DFT results

## Ba2Sn2Bi (Cmmm)
r2SCAN+rVV10 results
colour CIELAB (L*): 72
colour CIELAB (a*): 3
colour CIELAB (b*): -2
colour CIELAB (C*): 4

## rhombohedral ZrHSeCl (R3m)
r2SCAN+rVV10 results
field gradient Vzz (Zr): 2.80 ×10²¹ V/m²
field gradient's asymmetry (Zr): 0.00
quadrupole coupling size (Zr): 11.9 MHz
highest NQR line (Zr): 3.57 MHz
field gradient Vzz (H): -0.69 ×10²¹ V/m²
field gradient's asymmetry (H): 0.00

## orthorhombic Sn$_3$GeO$_8$ (Immm), O(1s) photoemission peak, reference: IrO2, in space group 136
r²SCAN results
binding energy from the valence band top: 528.73 eV
binding energy shift: -1.27 eV
initial state part of the shift: -2.98 eV
screening part of the shift: 1.71 eV

## Sc6Ni2Zn (Immm)
r²SCAN results
volume: 19.5 Å³ per atom

## La$_{0.5}$Bi$_{0.5}$InO$_3$/Ba$_{0.5}$Pb$_{0.5}$ZrO$_3$ heterostructure (substrate: Ba$_{0.5}$Pb$_{0.5}$ZrO$_3$(001))
a dielectric-dependent hybrid + spin-orbit coupling results
remark: this method failed a lab check: barrier for electrons
electron barrier from the first layer into the second: 0.234 eV

## FePaO4 (I41/amd)
r²SCAN results
bulk modulus: 199 GPa

## rhombohedral NaSbSe$_2$ (R$\bar{3}$m), (11$\bar{2}$0) biaxial strain, ε = -1.5%
GGA-PBEsol results
energy relative to the unstrained cell: 2.874 meV/atom
mean in-plane stress, positive in tension: -1.242 GPa

## LaNi4Sn12 (Im-3)
r²SCAN results
states at Fermi level with spin-orbit coupling: 0.39 per eV per atom

## Sr2MnPt4Sb3 (P-4m2)
r²SCAN results
plasma frequency: 3.00 eV
rms Fermi velocity: 4.32 ×10⁵ m/s
resistivity times mean free path: 25.6 ×10⁻¹⁶ Ω m²
lowest plasma frequency: 2.53 eV
highest plasma frequency: 3.20 eV
resistivity times mean free path along best axis: 22.4 ×10⁻¹⁶ Ω m²

## monoclinic ZrV$_2$O$_6$ (Cm)
r2SCAN+U results
magnetic moment: 0.00 μB per atom

## monoclinic Zn$_4$TaNbN$_6$ (C2)
HISS results
bulk modulus: 178 GPa

## MnCo3 (P63/mmc), -1% biaxial strain in the (0001) plane
GGA-PBEsol results
remark: doubtful
magnetic moment: 0.47 μB per atom
lab value: unstrained Co0.75Mn0.25 (alloy, Fm-3m): saturation moment per atom 0.5 μB (magnetisation)

## triclinic C$_{10}$H$_6$Cl$_4$GaNSe$_2$ (P$\bar{1}$)
r2SCAN+rVV10 results
electron density of states mass: 5.9 m_e
effective density of conduction states at 300 K: 3.6e+20 per cm³
distance to the next conduction band: 0.18 eV
hole mass: 5.0 m_e
hole density of states mass: 5.6 m_e
effective density of valence states at 300 K: 3.3e+20 per cm³

## orthorhombic Pt$_3$V$_2$S$_8$ (Pbam)
r²SCAN results
cohesive energy with spin-orbit coupling: 4.42 eV/atom

## monoclinic Ca$_8$RhAu$_2$ (C2/m)
r²SCAN results
width of hyperbolic range: 0.00 eV
mean interband ε2 from 800 to 2500 nm: 29

## monoclinic Bi$_3$TeS$_6$ (P2$_1$/m), (20$\bar{1}$) surface
r2SCAN+rVV10 results
work function: 5.38 eV

## tetragonal Ba$_2$Ir$_3$PtSn$_4$ (P$\bar{4}$m2), Mössbauer signal from 193Ir nuclei
r²SCAN results
mean isomer shift against Ir metal: 0.04 mm/s

## CdCl2-type nickel diiodide (R$\bar{3}$m)
r2SCAN+U+rVV10 results
bulk modulus: 24 GPa
lab value: bulk modulus 27.7 GPa (300 K, Birch-Murnaghan fit, high-pressure X-ray diffraction)

## germanium, defect pair of a substitutional Sn impurity and a substitutional C impurity
HSE results
binding energy (positive if they attract) (Fermi level at the valence band's top): 0.32 eV
binding energy (positive if they attract) (Fermi level at mid-gap): 0.32 eV
binding energy (positive if they attract) (Fermi level at the conduction band's bottom): 0.32 eV
binding energy (positive if they attract) (between neutral defects): 0.32 eV

## orthorhombic NaBa$_2$Cu$_3$O$_6$ (Fmmm)
r2SCAN shifted to the HSE06 gap results
calculated onset above band gap: 0.10 eV
onset of direct absorption at 10 per μm: 2.33 eV
direct absorption at 589 nm: 0.60 per μm
efficiency of an ideal solar cell 0.5 μm thick by direct absorption: 13.6 %

## D019 WCo$_3$ (P6$_3$/mmc), (0001) biaxial strain, ε = -3%
HSEsol results
density of states within about 0.2 eV of the Fermi level: 0.186 states/eV per atom
spin polarisation near the Fermi level: -16.21 %
largest spin moment on one atom: 1.066 μB

## Re(0001) (P6$_3$/mmc)/Hf$_2$S(0001) (P6$_3$/mmc) interface
r2SCAN+rVV10 results
work of separation: 4.95 J/m²
shortest distance across: 2.58 Å
contact potential: 0.47 eV

## tetragonal YBi$_2$Cu$_2$O$_4$S$_2$ (I4/mmm)
r2SCAN+rVV10 results
shear modulus: 45.1 GPa
Young's modulus: 114 GPa
Poisson ratio: 0.27
density: 7.32 g/cm³
hydrostatic bulk modulus: 77.5 GPa
universal anisotropy index: 0.70

## BiGa$_{0.75}$Sc$_{0.25}$O$_3$/KNb$_{0.5}$Sb$_{0.5}$O$_3$ heterostructure (substrate: SrTiO$_3$(001))
a dielectric-dependent hybrid + spin-orbit coupling results
hole barrier from the first layer into the second: 1.22 eV
calculated first layer's gap: 3.30 eV
calculated second layer's gap: 4.95 eV